Computed values

crystal	space group	system	functional	remark	result	expt.
cesium rubidium cadmium antimonide (CsRbCd2Sb2)	P-3m1, #164	-	r2SCAN+rVV10	-	Cd–Sb nearest-neighbor distance 2.79 angstrom; Rb–Cd nearest-neighbor distance 3.86 angstrom; Cs–Sb nearest-neighbor distance 4.04 angstrom	-
intermetallic SrPdCuZn2	Imm2, #44	-	DFT (r2SCAN)	-	optical dielectric constant (real part, 633 nm) -14; ε2 at 633 nm 12	-
intermetallic VNi3	P63/mmc, #194	-	DFT (r2SCAN)	-	E_form -0.20 eV per atom	-
Ag2GaSbTe4	Fmm2, #42	-	r2SCAN+rVV10	-	V/N 31.6 A^3/atom	-
calcium ruthenium nitride (Ca7RuN6)	Pbcn, #60	-	DFT (r2SCAN)	-	Ru–N nearest-neighbor distance 1.91 angstrom; Ca–N nearest-neighbor distance 2.30 angstrom	-
C7H5NO5Sr	P-1	-	r2SCAN+rVV10	-	calculated energy gap 3.37 eV	-
magnesium tin sulfide (Mg2SnS)	R-3m, #166	-	DFT (r2SCAN)	-	elastic constant C11 106 GPa; elastic constant C12 40.8 GPa; elastic constant C13 25.1 GPa; elastic constant C33 157 GPa; elastic constant C44 37.4 GPa; elastic constant C14 1.7 GPa	-
Cu3Ge5K2O14	P-1, #2	-	DFT (r2SCAN)	-	B/G ratio 1.79; longitudinal speed of sound 4.90 km/s; S-wave velocity VS 2.77 km/s; mean sound velocity vm 3.08 km/s; Debye temperature 385 K; minimum lattice thermal conductivity 1.0 W/mK	-
intermetallic Nb2MoIr	P4/mmm, #123	-	DFT-PBEsol	-	lowest Γ-point phonon frequency excluding acoustic modes (imaginary reported as negative) 126.0 cm⁻¹	-
CaC2O2N2	R3c	at 300 K	DFT (r2SCAN)	-	phononic part of the thermal conductivity 0.87 W/mK; lattice thermal conductivity without isotope scattering 0.89 W/mK; phonon thermal conductivity κph in grains of size 100 nm 0.87 W/mK; phononic thermal diffusivity 0.42 mm²/s; constant-volume heat capacity 2.06 MJ/(m³ K); heat-capacity-weighted anharmonic phonon linewidth as a percentage of frequency 7.7	-
niobium oxide (NbO2)	I41/amd, #141	(101) surface plane, O termination above NbO	DFT (r2SCAN)	-	Δz of surface O (positive away from the slab center) -0.03 angstrom	-
MnTi4(PO4)6	R-3	(0001) surface, ending in Ti over 3 O, from the bulk band edges	hybrid DFT (HSE06)	-	surface ionization potential 9.08 eV	-
NaCa2IO6	P21/c	-	hybrid DFT (HSE06)	-	calculated energy gap 4.97 eV	-
cesium scandium silver hydride (Cs2ScAgH6)	Fm-3m, #225	-	DFT (r2SCAN)	doubtful	directionally averaged hole effective mass (harmonic mean) 1.124 m₀	-
chalcopyrite CuSe2Tl	-	-	DFT (r2SCAN)	-	E_form -0.30 eV per atom	formation enthalpy = -97.91 kJ/mol (298 K, EMF with Cu4RbCl3I2 solid electrolyte)
CaYAgTeSe2	Cmcm	-	r2SCAN+rVV10	-	mean Bader effective charge QB of Ag -0.02 e; mean Bader effective charge QB of Ca 1.52 e; mean Bader effective charge QB of Y 1.93 e; mean Bader effective charge QB of Te -1.02 e; mean Bader effective charge QB of Se -1.20 e	-
neptunium americium oxide (NpAm2O6)	P-3m1, #164	-	r2SCAN+U	-	size of the spin moment per neptunium atom with spin-orbit interaction included 2.41 μ_B; size of the spin moment per americium atom with spin-orbit interaction included 4.69 μ_B; size of the spin moment per oxygen atom with spin-orbit interaction included 0.10 μ_B; net spin magnetic moment including spin–orbit interaction 12.55 μB per formula unit	-
gadolinium hafnium oxide (Gd2HfO5)	Cmcm, #63	-	DFT (r2SCAN)	-	mean Gd on-site force constant 263 N/m; mean Hf on-site force constant 354 N/m; mean O on-site force constant 182 N/m	-
sodium copper telluride (NaCuTe)	P4/nmm, #129	-	r2SCAN+rVV10	-	net spin moment 0.00 μB/atom	-
Ag2BaSe4Si	I222, #23	-	r2SCAN and r2SCAN+rVV10	signs depend on the cell's orientation	Pockels coefficient r41 -3.17 pm/V; Pockels coefficient r52 -3.00 pm/V; Pockels coefficient r63 -1.98 pm/V	-
hexagonal TiB2 (10-12)/rhombohedral NaTlO2 (10-14) junction	-	-	r2SCAN+rVV10	this method failed a lab check: work of separation	interface separation energy 3.04 J m⁻²	-
amorphous LaAlO3	-	interstitial C, mean over sites	hybrid DFT (HSE06)	this method missed its lab check; a learned potential made the glass; often inside a band	vertical charge transition level above the VBM, charge +1 to 0 5.11 eV; vertical charge transition level below the CBM, charge +1 to 0 0.17 eV; vertical charge transition level above the VBM, charge -1 to -2 5.32 eV; vertical charge transition level below the CBM, charge -1 to -2 -0.05 eV	-
Li5CmO5	C2/m, #12	-	DFT (r2SCAN)	-	Li–O nearest-neighbor distance 1.92 angstrom; dNN(Cm–O) 2.05 angstrom	-
calcium lanthanum nitride (Ca2LaN2)	R-3m, #166	-	r2SCAN+D3(BJ)	-	E_form -1.17 eV per atom	-